Experiment gives SnF4 (I4/mmm) a formation enthalpy of -1171 kJ/mol. According to GGA-PBE, SnF4 in I4/mmm has a formation energy from the elements of -2.35 eV/atom. According to LDA, Li2BaSiSe4 in I-42m has a TD-DFT optical penetration depth δ<sub>p</sub> at λ = 30.4 nm of 157.6 nm, a TD-DFT optical penetration depth δ<sub>p</sub> at λ = 58.4 nm of 17.0 nm, a reflectance at a wavelength of 30.4 nm from time-dependent density functional theory of 0.21 %, a reflectance at a wavelength of 58.4 nm from time-dependent density functional theory of 5.3 % and a ratio of the absorption depth at 30.4 nm to that at 58.4 nm of 9.3. Measurements on Sb2O3 (cubic, Fd-3m) find a formation enthalpy of -708.8 kJ/mol, or -1.469 eV/atom (298 K). According to r²SCAN+rVV10, Sb<sub>2</sub>O<sub>3</sub> in P321, #150 has a formation energy from the elements of -1.31 eV/atom. According to r²SCAN+rVV10, Li<sub>2</sub>AuI<sub>3</sub> in P-42m, #111 has a formation energy from the elements of -0.90 eV/atom. In the lab, unstrained BaCu2Se2 (I4/mmm) shows a volume of 21.52 Å³/atom (diffraction). At the GGA-PBE level, BaCu<sub>2</sub>Se<sub>2</sub> in I4/mmm, #139 (-0.5% biaxial strain in the (001) plane) shows a volume of 21.9 Å3/atom. At the PET-OMat-S (machine-learned potential) level, the (110) surface of K<sub>2</sub>MgMnF<sub>6</sub> in C2/m, #12 (6.2 Å film) (remark: doubtful: the cells may differ in a second way, such as a distortion that only some of them made, so their differences needn't come from the stated change) shows a γ<sub>surf</sub> of 0.37 J/m^2. At the vdW-DF3-opt2 level, Li4AgH3 in I4mm shows a magnetization M of 0.00 Bohr magnetons per atom. At the GW (G₀W₀@r²SCAN) level, HgAu<sub>2</sub>S<sub>2</sub> in P2<sub>1</sub>, #4 (start: r²SCAN) shows a calculated bandgap energy of 1.99 eV. According to effective-mass theory with HSE06 parameters and dopant level, beryllium-doped GaP with a dopant concentration of 1×10¹³ cm⁻³ under an applied strain of +0.6% has an E<sub>bind</sub> of 44.5 meV and a root mean square (RMS) radius of 2.50 nm. According to r²SCAN, Sr<sub>4</sub>MgRe<sub>2</sub>O<sub>12</sub> in R-3m, #166 has a formation energy from the elements of -2.66 eV/atom. At the GGA-PBEsol level, HfTa<sub>2</sub>C<sub>3</sub> in P-3m1, #164 shows an elastic modulus C<sub>33</sub> of 563.8 GPa, an elastic modulus C<sub>44</sub> of 259.7 GPa, an orientationally averaged unscreened plasma frequency of 6.188 eV, a Drude ħω_p (ab-plane component) of 6.225 eV, a Drude plasma frequency for light polarized along c of 6.114 eV and a ⟨ρλ⟩ (orientational average) of 10.57 10⁻¹⁶ Ω m². According to GGA-PBE, InGaAsBi in Pmm2, #25 (under +2.4% of biaxial strain in the (100) plane ({100} on the underlying tetragonal axes)) has a mean density of states in a window of roughly ±0.4 eV centred on E<sub>F</sub> of 0.187 states/eV per atom.